Computed values

WMnB [No. 62]; r2SCAN meta-GGA; ΔE$_f$ -0.35 eV atom⁻¹
LiAg$_3$Ir$_2$O$_6$ [No. 12]; r2SCAN meta-GGA; ΔE$_f$ -0.79 eV atom⁻¹
BaZr2As2 [I4/mmm]; PET-MAD-S 1.6 (machine-learned potential); ΔE$_f$ -1.13 eV atom⁻¹
HoAu2In [Fm-3m]; r2SCAN meta-GGA; ΔE$_f$ -0.79 eV atom⁻¹
CuCo$_3$O$_4$ [No. 140]; r2SCAN+U; ΔE$_f$ -1.10 eV atom⁻¹
Ce$_2$SF$_4$ [No. 166]; r2SCAN+U; ΔE$_f$ -4.02 eV atom⁻¹
SrSnSb$_2$ [No. 140]; r2SCAN+rVV10; ΔE$_f$ -0.61 eV atom⁻¹
Rh2Pt [Immm]; r2SCAN meta-GGA; ΔE$_f$ -0.02 eV atom⁻¹
B1 YS; r2SCAN meta-GGA; ΔE$_f$ -2.26 eV atom⁻¹
Ca3ZrSi2O9 [P21/c]; r2SCAN meta-GGA; ΔE$_f$ -3.40 eV atom⁻¹
In4Te3 [Pnnm]; HSEsol; ΔE$_f$ -0.35 eV atom⁻¹ [lab value: formation enthalpy -235.5 kJ/mol, or -0.3487 eV/atom (powder, 298.15 K, bomb calorimetry of the reaction with Te to InTe)]
LaTaSi$_3$ [No. 194]; GGA-PBEsol; ΔE$_f$ -0.67 eV atom⁻¹